First-principles data

Al$_{4}$IrRh$_{3}$ in P4/mmm, no. 123 / MACE-MPA-0 (machine-learned potential) / ΔE$_{f}$: -1.07 eV atom⁻¹
MgZr4N5 in I4/m / r²SCAN / ΔE$_{f}$: -1.83 eV atom⁻¹
NiTmP in P6$_{3}$/mmc, no. 194 / r²SCAN / ΔE$_{f}$: -1.35 eV atom⁻¹
Sc$_{6}$CSe$_{3}$ in P2$_{1}$/c, no. 14 / r²SCAN / ΔE$_{f}$: -1.21 eV atom⁻¹
CuTa$_{2}$B$_{2}$ in P4/mbm, no. 127 / r²SCAN / ΔE$_{f}$: -0.55 eV atom⁻¹
V$_{3}$Bi$_{2}$S$_{6}$ in P6$_{3}$/mcm, no. 193 / r²SCAN / ΔE$_{f}$: -0.90 eV atom⁻¹
Ir4AuSn5 in P4/mmm / PBEsol / ΔE$_{f}$: 0.05 eV atom⁻¹
AsP$_{7}$S$_{12}$ in P1, no. 1 / rVV10 / ΔE$_{f}$: -0.26 eV atom⁻¹
Mg2PbSiAs4 in I-4 / r²SCAN / ΔE$_{f}$: -0.35 eV atom⁻¹
CeSH in P6$_{3}$/mmc, no. 194 / MACE-MPA-0 (machine-learned potential) / ΔE$_{f}$: -1.51 eV atom⁻¹
bismuth dioxide in P4/m, no. 83 / r2SCAN+rVV10 / ΔE$_{f}$: -0.97 eV atom⁻¹
ZrHf$_{3}$O in Cm, no. 8 / r²SCAN / ΔE$_{f}$: -1.14 eV atom⁻¹
Ca5N2SeS in Cm / r²SCAN / ΔE$_{f}$: -1.53 eV atom⁻¹
Hg$_{2}$MgSTe$_{2}$ in Cm, no. 8 / HSE06 / ΔE$_{f}$: -0.55 eV atom⁻¹
Al$_{3}$AuMg$_{2}$ in R$\bar{3}$m, no. 166 / PBEsol / ΔE$_{f}$: -0.20 eV atom⁻¹
AgTl2AlF6 in Fm-3m / r²SCAN / ΔE$_{f}$: -2.62 eV atom⁻¹
B-vanadium pentoxide in C2/c, no. 15 / r2SCANh / ΔE$_{f}$: -2.42 eV atom⁻¹ [experimental value: V2O5 (orthorhombic, Pmmn): formation enthalpy -1551 kJ/mol (298 K)]
SrHI$_{3}$O$_{9}$ in P2$_{1}$/c, no. 14 / vdW-DF-cx / ΔE$_{f}$: -0.95 eV atom⁻¹
ScInS3 in Cmc21 / r2SCAN+rVV10 / ΔE$_{f}$: -1.44 eV atom⁻¹
CoTiLiH$_{6}$ in F$\bar{4}$3m, no. 216 / r²SCAN / ΔE$_{f}$: -0.28 eV atom⁻¹
Pt$_{3}$NiSe$_{8}$ in R$\bar{3}$m, no. 166 / r2SCAN+rVV10 / ΔE$_{f}$: -0.39 eV atom⁻¹
HfCoS$_{3}$ in Pnma, no. 62 / r2SCAN+rVV10 / ΔE$_{f}$: -1.14 eV atom⁻¹
GaSrP in P4/nmm, no. 129 / r²SCAN / ΔE$_{f}$: -0.81 eV atom⁻¹
ZnCa$_{2}$BaSe$_{4}$ in Cmcm, no. 63 / r2SCAN+rVV10 / ΔE$_{f}$: -1.95 eV atom⁻¹
tetragonal Heusler SnFeRh$_{2}$ / r2SCAN+D4 / ΔE$_{f}$: -0.39 eV atom⁻¹
Sn$_{4}$Pd in Ccce, no. 68 / PBEsol / ΔE$_{f}$: -0.28 eV atom⁻¹ [experimental value: formation enthalpy -135 kJ/mol]
AlCu$_{11}$La in C2/m, no. 12 / r²SCAN / ΔE$_{f}$: -0.11 eV atom⁻¹
Mg2SiS4 in Fd-3m / OFR2 / ΔE$_{f}$: -1.11 eV atom⁻¹
Sn$_{3}$InNi$_{3}$ in Cm, no. 8 / HSE06 (remark: doubtful: it includes the strain energy of another functional's geometry) / ΔE$_{f}$: -0.24 eV atom⁻¹
AgPdRh$_{2}$Ba$_{6}$ in R3, no. 146 / r²SCAN / ΔE$_{f}$: -0.24 eV atom⁻¹
YRh6Ge4 in P-6m2 / r²SCAN / ΔE$_{f}$: -0.78 eV atom⁻¹
C16H12Ca3N2O16 in P-1 / r2SCAN+rVV10 / ΔE$_{f}$: -1.08 eV atom⁻¹